Simulation summary

Task: estimate the HSE06 result for Ni$_{2}$MnTe$_{3}$ in #12.
Answer: theoretical band gap 0.00 eV

Q: What does r2SCAN+U give for MgGaTi(PO$_{4}$)$_{3}$ in #161?
A: The theoretical band gap is 3.24 eV.

Q: What does r2SCAN give for Y$_{2}$SiO$_{4}$Se in #57?
A: The theoretical band gap is 3.04 eV.

Task: estimate the r2SCAN result for KLiAuAs in R3m.
Answer: theoretical band gap 0.00 eV

Task: estimate the PBE0 result for Au$_{2}$ZnSiTe$_{4}$ in #121.
Answer: theoretical band gap 0.90 eV

Q: What does r2SCAN give for Cu3In in Pm-3m (on the lattice of Cu3Al)?
A: The theoretical band gap is 0.00 eV.

Q: What does HSE06 give for NaAgGa$_{2}$Te$_{4}$ in #82 (under biaxial strain of -0.75% in the (001) plane)?
A: The theoretical band gap is 1.64 eV.

Q: What does mBJ give for CN in #58 (under biaxial strain of +1.6% in the (010) plane)?
A: The theoretical band gap is 4.70 eV.

Task: estimate the LAK result for 2H-YCuO$_{2}$ (under biaxial strain of -1.6% in the (10$\bar{1}$0) plane).
Answer: theoretical band gap 2.93 eV
Measurements on unstrained YCuO2 (phase not stated) find an optical gap of 3.5 eV.

Task: estimate the HSE12s result for BaLaMn$_{2}$S$_{5}$ in #123.
Answer: theoretical band gap 0.00 eV

Q: What does r2SCANh give for BaZn2O3 in Immm?
A: The theoretical band gap is 2.98 eV.

Task: estimate the HSE06 result for Ca$_{2}$CdAs$_{2}$ in #36.
Answer: theoretical band gap 1.57 eV
As measured, it has a band gap of 1.0 eV (UV/vis absorption).

Task: estimate the HSE06 result for InScGe2O7 in C2.
Answer: theoretical band gap 4.81 eV

Task: estimate the r2SCAN result for Hf$_{6}$NiRh$_{5}$ in #71.
Answer: theoretical band gap 0.00 eV

Task: estimate the HISS result for a (100)-oriented film of Zn$_{2}$InAl$_{2}$ (thickness t ≈ 10 Å (ordered-cell indices)).
Answer: theoretical band gap 0.00 eV

Task: estimate the HSE03 result for BaCa in Pm-3m.
Answer: theoretical band gap 0.00 eV